Computed values

Crystal	Symmetry	Case	Theory	Remark	Result	experiment
NaCuMnTeSe	P3m1	2 + 2 superlattice	r²SCAN	-	largest local magnetic moment (spin contribution) 4.346 μ_B	-
CrCu2ScN	P4/mmm	-	r²SCAN	doubtful: a reported test of magnetic order or of stability may not show what is said of it	largest local magnetic moment (spin contribution) 2.612 μ_B	-
MnTe2 (manganese ditelluride)	Pa-3, no. 205	-	HSE	-	largest local magnetic moment (spin contribution) 1.227 μ_B	ordered moment = 4.28 μB (for Mn, at 4 K)
ZrTa2VS8	P2/m, no. 10	-	HSE03	-	largest local magnetic moment (spin contribution) 1.779 μ_B	-
SrV3O7	Pmmn, no. 59	-	r2SCAN+rVV10	-	largest local magnetic moment (spin contribution) 0.779 μ_B	-
Na2NiSnO4	P2/m	spins up-up-down	HSE	-	largest local magnetic moment (spin contribution) 1.704 μ_B; magnetic energy difference E − E(FM start) -1.699 meV per Ni atom	-
FeBr3 (iron(III) bromide)	R-3, no. 148	-	r2SCAN+SOC	not the ground state	largest local magnetic moment (spin contribution) 3.904 μ_B; maximum absolute m_orb over all atomic sites 0.055 μ_B	ordered moment = 4.9 μB (single crystal, for Fe, 4.8 K, single-crystal neutron diffraction)
super-tetragonal bismuth ferrite	-	+3% [100] uniaxial strain	rev-vdW-DF2	-	largest local magnetic moment (spin contribution) 3.670 μ_B; total energy per atom referenced to zero strain 4.866 meV/atom; uniaxial stress (tension positive) 4.086 GPa	unstrained BiFeO3 (rhombohedrally distorted perovskite, R3c): ordered moment = 4.11 μB (single crystal, for Fe)
NaTmS2O8	P2_1/m, no. 11	(010) face, 3.4 Å slab	HSE	-	largest local magnetic moment (spin contribution) 1.943 μ_B	-
K2BaIrO4	I-4m2, no. 119	(001)-plane biaxial strain: -2%	HSE	-	largest local magnetic moment (spin contribution) 1.728 μ_B; total energy per atom referenced to zero strain 9.295 meV/atom; average of the two in-plane principal stresses (tension taken as positive) -4.123 GPa	-
CrBrI2	Amm2	-	rVV10	not the ground state	largest local magnetic moment (spin contribution) 2.936 μ_B; total energy with respect to the Ama2 structure 0.010 meV/atom	-
DyAg3Ga2	P6/mmm, no. 191	-	PBEsol+SOC	-	largest local magnetic moment (spin contribution) 4.440 μ_B; maximum absolute m_orb over all atomic sites 2.577 μ_B	-
Ni2AsPO8	Imm2, no. 44	-	PBEsol+SOC	-	largest local magnetic moment (spin contribution) 0.817 μ_B; maximum absolute m_orb over all atomic sites 0.083 μ_B	-
Co2Cu5	Immm, no. 71	(100) face, 4.9 Å slab	LDA	-	largest local magnetic moment (spin contribution) 1.710 μ_B	-
V5S8 (pentavanadium octasulfide)	C2/m, no. 12	-	HSE	-	largest local magnetic moment (spin contribution) 1.957 μ_B	ordered moment = 1.5 μB (for V, neutron diffraction)
ordered FrMnBr0.5Cl2.5	Amm2, no. 38	+2.4% [100] uniaxial strain	HSE	not the ground state	largest local magnetic moment (spin contribution) 4.623 μ_B	-
K2BaMnV2O8	P-3m1, no. 164	neutral vanadium vacancy, supercell size: 28 atoms	GGA-PBEsol	doubtful: the result may have an error that comes from the set-up or the analysis	largest local magnetic moment (spin contribution) 2.572 μ_B	-
Cs2OsCl5Br	I4mm, no. 107	(100) face, 3.6 Å slab	HSE12s	-	largest local magnetic moment (spin contribution) 1.484 μ_B	-
FeS6F2	P-1, no. 2	FM spin arrangement	rev-vdW-DF2	-	largest local magnetic moment (spin contribution) 3.501 μ_B	-
A15 V3Ga	Pm-3n	spins alternating (111) planes	LDA	doubtful	largest local magnetic moment (spin contribution) 0.000 μ_B	-
BaOsF6	R-3m, no. 166	-	AM05	-	largest local magnetic moment (spin contribution) 1.467 μ_B	-
monoclinic gadolinium niobate	-	(110) face, 14.4 Å slab	r²SCAN	-	largest local magnetic moment (spin contribution) 6.935 μ_B	-
AuFeFBr3	P1	-	r2SCAN+D3(BJ)	-	largest local magnetic moment (spin contribution) 3.877 μ_B	-
SrCu2B2O6	I4/mcm, no. 140	germanium substituting for boron, sublattice concentration 1/8	r²SCAN	not the ground state	largest local magnetic moment (spin contribution) 0.784 μ_B	-